First-principles data

Pd11Mn in Immm, No. 71 (AFM stacking of FM (001) layers) was studied in PBEsol, where its average volume per atom equals 14.5 Å³/atom. K7NaZn4Ge4O17 in P21, No. 4 was studied in r2SCAN, where its average volume per atom equals 14.9 Å³/atom. Within r2SCAN+rVV10, TiSc2Cs2Se6 in C2/m, No. 12 is found to have an average volume per atom of 29.4 Å³/atom. Within r2SCAN, ScWGe2 in Pnma is found to have an average volume per atom of 17.3 Å³/atom. beta-Al2Te3 in P21/c, No. 14 was studied in r2SCAN+rVV10, where its average volume per atom equals 33.2 Å³/atom. La4Au3Al in Pmm2 was studied in r2SCAN, where its average volume per atom equals 28.1 Å³/atom. Within Stillinger-Weber (force field), ordered Cd0.2Hg0.6Zn0.2Se in Imm2, No. 44 (2 GPa) is found to have an average volume per atom of 26.0 Å³/atom. Within r2SCAN, MnTbSi in Pnma, No. 62 is found to have an average volume per atom of 19.2 Å³/atom. In the lab, it shows a volume of 18.98 Å³/atom (diffraction). Zn3STe2 in P3m1, No. 156 ([1-100] axis strained uniaxially by +1%) was studied in r2SCAN, where its average volume per atom equals 25.6 Å³/atom. BaPdZn3 in Pm-3m was studied in OFR2, where its average volume per atom equals 22.8 Å³/atom. Within r2SCAN+rVV10, ordered Hg0.5Zn0.5S in Pna21, No. 33 is found to have an average volume per atom of 22.2 Å³/atom. Within r2SCAN, Ba2Li5As3 in Cmc21, No. 36 is found to have an average volume per atom of 23.8 Å³/atom. Within LDA, In2PdPt3 in P4/mmm, No. 123 is found to have an average volume per atom of 16.2 Å³/atom. Rh2SbTe6 in P21, No. 4 was studied in r2SCAN+rVV10, where its average volume per atom equals 25.8 Å³/atom. Ca2SiS8O28 in P21/c, No. 14 was studied in r2SCAN, where its average volume per atom equals 13.3 Å³/atom. ordered Mg0.75Cd0.25B2 in P6/mmm, No. 191 was studied in r2SCAN, where its average volume per atom equals 9.9 Å³/atom.